Computed values

Crystal	Space group	System	Method	Remark	Calculated band gap [eV]	lab value
Ca4EuO(BO3)3	Cm	-	HSE06	-	3.48	-
NbTe4	P4/mcc	-0.75% biaxial strain in the (100) plane	N12	-	0.00	unstrained NbTe4 (P4/mcc): band gap 0 eV (metallic, no gap)
TaTi2S2Se4	Cm	-1.5% biaxial strain in (001), no Poisson relaxation	HSE06+D3(BJ)	-	0.00	-
C18H10F2N2O4	P21/c	-	optB86b-vdW	-	0.00	-
Lu2Si2O7	C2/m	at 3 GPa	TM	-	4.55	Lu2Si2O7 (C2/m) at ambient pressure: optical gap 7.15 eV (10 K, exciton peak in synchrotron VUV luminescence excitation)
TlZnPuTe3	Cmcm	-	r²SCAN+rVV10	-	0.39	-
Na2SiSe3	Cmc21	-	EV93	-	2.71	-
GaV(BO3)2	R-3	-	r2SCAN	-	1.16	-
TiSnS4	P2221	-	PBEsol+DMFT	-	1.83	-
La2ZnSi2	C2/m	-	HSE06	-	0.00	-
Sn4Zn2Se5Te	P3m1	-	HSE06	-	0.63	-
BeCN2	Cc	-	HSE06	-	2.39	-
NbFeOsAl	F-43m	-	HSE06	-	0.90	-
SbBO3	P21/c	-	HSE06	-	4.36	-
Cd3HgSeTe3	P3m1	-	HSE06	-	0.77	-
RaSr3Ti4O12	P4/mmm	-	r2SCAN	-	2.21	-
aluminum orthovanadate (AlVO4)	C2221	-	HSE06	-	4.95	-
VNbTaO6	P42nm	-	WC	not the ground state	0.00	-
ordered Mg0.8Cd0.2O	I4/m	-	DD-RSH-CAM	-	5.45	-
silver aluminum disulfide (AgAlS2)	P-4m2	-	r²SCAN+D3(BJ)-ATM	-	2.09	AgAlS2 (I-42d): band gap 3.13 eV (single crystal, room-temperature gap)
Pt3C	P6322	-	rSCAN	-	0.00	-
LaFe2BiO6	R-3	-	LDA	not the ground state	0.38	LaFe2BiO6 (orthorhombic perovskite, Pnma): band gap 2.17 eV (ceramic, UV-Vis-NIR diffuse reflectance)
K3Ta2AsS11	Cc	-	HSEsol	-	2.73	optical gap 2.21 eV (powder, electronic absorption spectroscopy)
Mg3PtPd2 (101) surface	P4/mmm	11.5 Å thick film	PBEsol	-	0.00	-
Pb2SnSTe2	Cm	-	SG4	-	0.16	-
CuHg2Be2GaTe6	P21	-	HSE06	-	1.43	-
Ni3Si	Pm-3m	+2% uniaxial strain along [110], other dimensions held	HSE06	-	0.00	unstrained Ni3Si (Pm-3m): band gap 0 eV (metallic, no gap)
ordered Sn0.75Ge0.25O2	P-4m2	(110) in-plane biaxial strain of -2%	DD-PBE0	-	3.88	-
Lu2RuAgC	P4/mmm	-	LAK	-	0.00	-
beta-silver(I) iodide	P63mc	-	PBE0	-	3.20	band gap 2.8 eV (wurtzite, 300 K)
Li4Ir2ZnGe	P-4m2	-	r2SCAN	-	0.00	-
C14H40Si6	P-1	-	HSE06	-	6.06	-